DFT results

formula	space group	functional	remark	result	expt.
Pb2CrO5	C2/m	r2SCAN	-	highest lattice vibrational frequency 956 cm⁻¹; maximum longitudinal phonon frequency at the Gamma point 956 cm⁻¹; average phonon frequency 317 cm⁻¹; Debye temperature θD from the average phonon frequency 609 K; widest phononic band gap 373 cm⁻¹; ZPVE 59.0 meV atom⁻¹	-
AgAuAl2O4	P-6m2	r2SCAN	-	highest lattice vibrational frequency 818 cm⁻¹; maximum longitudinal phonon frequency at the Gamma point 818 cm⁻¹; average phonon frequency 386 cm⁻¹; Debye temperature θD from the average phonon frequency 741 K; widest phononic band gap 0 cm⁻¹; ZPVE 71.8 meV atom⁻¹	-
Cu3Si	I4/mmm	r2SCAN	-	highest lattice vibrational frequency 299 cm⁻¹; average phonon frequency 186 cm⁻¹; Debye temperature θD from the average phonon frequency 356 K; widest phononic band gap 0 cm⁻¹; ZPVE 34.5 meV atom⁻¹; mass-specific isochoric heat capacity at 298 K 0.424 J/g·K	-
lithium niobate-type MgTiO3	-	r2SCAN	-	highest lattice vibrational frequency 834 cm⁻¹; maximum longitudinal phonon frequency at the Gamma point 834 cm⁻¹; average phonon frequency 402 cm⁻¹; Debye temperature θD from the average phonon frequency 770 K; widest phononic band gap 103 cm⁻¹; ZPVE 74.7 meV atom⁻¹	MgTiO3 (R-3): Debye temperature 687 K (from elastic constants, from the density and sound velocities measured by Liebermann)
Sr2MnO3F	P4/nmm	r2SCAN+U	-	highest lattice vibrational frequency 773 cm⁻¹; maximum longitudinal phonon frequency at the Gamma point 710 cm⁻¹; average phonon frequency 274 cm⁻¹; Debye temperature θD from the average phonon frequency 525 K; widest phononic band gap 0 cm⁻¹; ZPVE 50.9 meV atom⁻¹	-
CrF2	P2_1/c	r2SCAN+U	-	highest lattice vibrational frequency 605 cm⁻¹; maximum longitudinal phonon frequency at the Gamma point 605 cm⁻¹; average phonon frequency 267 cm⁻¹; Debye temperature θD from the average phonon frequency 512 K; widest phononic band gap 0 cm⁻¹; ZPVE 49.7 meV atom⁻¹	-
LaOBr	P4/nmm	r2SCAN	-	highest lattice vibrational frequency 528 cm⁻¹; maximum longitudinal phonon frequency at the Gamma point 528 cm⁻¹; average phonon frequency 200 cm⁻¹; Debye temperature θD from the average phonon frequency 384 K; widest phononic band gap 65 cm⁻¹; ZPVE 37.2 meV atom⁻¹	-
MgHgSi2P4	I-4	r2SCAN	-	highest lattice vibrational frequency 507 cm⁻¹; maximum longitudinal phonon frequency at the Gamma point 507 cm⁻¹; average phonon frequency 276 cm⁻¹; Debye temperature θD from the average phonon frequency 529 K; widest phononic band gap 47 cm⁻¹; ZPVE 51.3 meV atom⁻¹	-
Ag3AuS2	R32	r2SCAN	-	highest lattice vibrational frequency 354 cm⁻¹; maximum longitudinal phonon frequency at the Gamma point 353 cm⁻¹	-
Ba2CuO2Cl	R-3m	r2SCAN	-	highest lattice vibrational frequency 683 cm⁻¹; maximum longitudinal phonon frequency at the Gamma point 683 cm⁻¹; average phonon frequency 203 cm⁻¹; Debye temperature θD from the average phonon frequency 390 K; widest phononic band gap 209 cm⁻¹; ZPVE 37.8 meV atom⁻¹	-
Mn2(SO4)3	R-3	r2SCAN+U	-	highest lattice vibrational frequency 1281 cm⁻¹; average phonon frequency 508 cm⁻¹; Debye temperature θD from the average phonon frequency 975 K; widest phononic band gap 217 cm⁻¹; ZPVE 94.5 meV atom⁻¹; mass-specific isochoric heat capacity at 298 K 0.680 J/g·K	-
CrHf3Se8	R-3m	r2SCAN+rVV10	-	highest lattice vibrational frequency 250 cm⁻¹; average phonon frequency 144 cm⁻¹; Debye temperature θD from the average phonon frequency 276 K; widest phononic band gap 11 cm⁻¹; ZPVE 26.8 meV atom⁻¹; mass-specific isochoric heat capacity at 298 K 0.234 J/g·K	-
BPSe4	P222	r2SCAN+rVV10	-	highest lattice vibrational frequency 668 cm⁻¹; maximum longitudinal phonon frequency at the Gamma point 668 cm⁻¹	-
CeB2O4Cl	P-1	r2SCAN+U	-	highest lattice vibrational frequency 1565 cm⁻¹; maximum longitudinal phonon frequency at the Gamma point 1550 cm⁻¹; average phonon frequency 528 cm⁻¹; Debye temperature θD from the average phonon frequency 1012 K; widest phononic band gap 107 cm⁻¹; ZPVE 98.1 meV atom⁻¹	-
Zr2FePdBi2	I-42d	r2SCAN	-	highest lattice vibrational frequency 268 cm⁻¹; maximum longitudinal phonon frequency at the Gamma point 267 cm⁻¹; average phonon frequency 150 cm⁻¹; Debye temperature θD from the average phonon frequency 287 K; widest phononic band gap 15 cm⁻¹; ZPVE 27.9 meV atom⁻¹	-
LiCl·H2O	Cmcm	r2SCAN	-	highest lattice vibrational frequency 3569 cm⁻¹; maximum longitudinal phonon frequency at the Gamma point 3569 cm⁻¹; average phonon frequency 828 cm⁻¹; Debye temperature θD from the average phonon frequency 1589 K; widest phononic band gap 1775 cm⁻¹; ZPVE 154.0 meV atom⁻¹	-
HfZrO4	Cmmm	r2SCAN	-	highest lattice vibrational frequency 789 cm⁻¹; average phonon frequency 350 cm⁻¹; Debye temperature θD from the average phonon frequency 672 K; ZPVE 65.2 meV atom⁻¹; mass-specific isochoric heat capacity at 298 K 0.346 J/g·K	-
NdAg2Ge2	I4/mmm	r2SCAN	-	highest lattice vibrational frequency 262 cm⁻¹; average phonon frequency 123 cm⁻¹; Debye temperature θD from the average phonon frequency 235 K; widest phononic band gap 70 cm⁻¹; ZPVE 22.8 meV atom⁻¹; mass-specific isochoric heat capacity at 298 K 0.238 J/g·K	-
Li2PtF6	P4_2/mnm	r2SCAN	-	highest lattice vibrational frequency 641 cm⁻¹; maximum longitudinal phonon frequency at the Gamma point 641 cm⁻¹; average phonon frequency 320 cm⁻¹; Debye temperature θD from the average phonon frequency 614 K; widest phononic band gap 49 cm⁻¹; ZPVE 59.5 meV atom⁻¹	-
TmCrTeO6	P-31c	r2SCAN+U	-	highest lattice vibrational frequency 750 cm⁻¹; average phonon frequency 398 cm⁻¹; Debye temperature θD from the average phonon frequency 764 K; widest phononic band gap 64 cm⁻¹; ZPVE 74.1 meV atom⁻¹; mass-specific isochoric heat capacity at 298 K 0.365 J/g·K	-
Ca2ZnO3	Cmc21	r2SCAN	-	highest lattice vibrational frequency 610 cm⁻¹; maximum longitudinal phonon frequency at the Gamma point 610 cm⁻¹; average phonon frequency 300 cm⁻¹; Debye temperature θD from the average phonon frequency 576 K; widest phononic band gap 0 cm⁻¹; ZPVE 55.8 meV atom⁻¹	-
In4Se3S2	C2/m	r2SCAN+rVV10	-	highest lattice vibrational frequency 265 cm⁻¹; average phonon frequency 132 cm⁻¹; Debye temperature θD from the average phonon frequency 254 K; widest phononic band gap 25 cm⁻¹; ZPVE 24.6 meV atom⁻¹; mass-specific isochoric heat capacity at 298 K 0.284 J/g·K	-
ZrTeSe4	P2/m	r2SCAN+rVV10	-	highest lattice vibrational frequency 246 cm⁻¹; maximum longitudinal phonon frequency at the Gamma point 246 cm⁻¹; average phonon frequency 130 cm⁻¹; Debye temperature θD from the average phonon frequency 249 K; widest phononic band gap 0 cm⁻¹; ZPVE 24.2 meV atom⁻¹	-
BaEu2ZnO5	Pnma	r2SCAN	may be too low, without LO-TO splitting	highest lattice vibrational frequency 569 cm⁻¹	-
SrCa2S3	Immm	r2SCAN	-	highest lattice vibrational frequency 333 cm⁻¹; maximum longitudinal phonon frequency at the Gamma point 333 cm⁻¹; average phonon frequency 185 cm⁻¹; Debye temperature θD from the average phonon frequency 355 K; widest phononic band gap 0 cm⁻¹; ZPVE 34.4 meV atom⁻¹	-
NaAlMo2O8	C2/c	r2SCAN	-	highest lattice vibrational frequency 1012 cm⁻¹; maximum longitudinal phonon frequency at the Gamma point 1012 cm⁻¹; average phonon frequency 401 cm⁻¹; Debye temperature θD from the average phonon frequency 770 K; widest phononic band gap 214 cm⁻¹; ZPVE 74.7 meV atom⁻¹	-
CuGeAsSe	R3m	r2SCAN	may be too low, without LO-TO splitting	highest lattice vibrational frequency 295 cm⁻¹	-
TaOBr2Cl	C2/m	r2SCAN+rVV10	-	highest lattice vibrational frequency 919 cm⁻¹; maximum longitudinal phonon frequency at the Gamma point 792 cm⁻¹; average phonon frequency 202 cm⁻¹; Debye temperature θD from the average phonon frequency 388 K; widest phononic band gap 44 cm⁻¹; ZPVE 37.6 meV atom⁻¹	-
MoZn7	Fm-3m	r2SCAN	-	highest lattice vibrational frequency 244 cm⁻¹; average phonon frequency 142 cm⁻¹; Debye temperature θD from the average phonon frequency 272 K; widest phononic band gap 0 cm⁻¹; ZPVE 26.3 meV atom⁻¹; mass-specific isochoric heat capacity at 298 K 0.345 J/g·K	-
YBiNi2O6	R3	r2SCAN+U	-	highest lattice vibrational frequency 611 cm⁻¹; maximum longitudinal phonon frequency at the Gamma point 607 cm⁻¹; average phonon frequency 328 cm⁻¹; Debye temperature θD from the average phonon frequency 629 K; widest phononic band gap 12 cm⁻¹; ZPVE 61.0 meV atom⁻¹	-
Ti6Co16Si7	Fm-3m	r2SCAN	-	highest lattice vibrational frequency 505 cm⁻¹; average phonon frequency 256 cm⁻¹; Debye temperature θD from the average phonon frequency 492 K; widest phononic band gap 42 cm⁻¹; ZPVE 47.7 meV atom⁻¹; mass-specific isochoric heat capacity at 298 K 0.442 J/g·K	-
Ca4YO(BO3)3	Cm	r2SCAN	-	highest lattice vibrational frequency 1369 cm⁻¹; maximum longitudinal phonon frequency at the Gamma point 1363 cm⁻¹; average phonon frequency 467 cm⁻¹; Debye temperature θD from the average phonon frequency 895 K; widest phononic band gap 279 cm⁻¹; ZPVE 86.8 meV atom⁻¹	-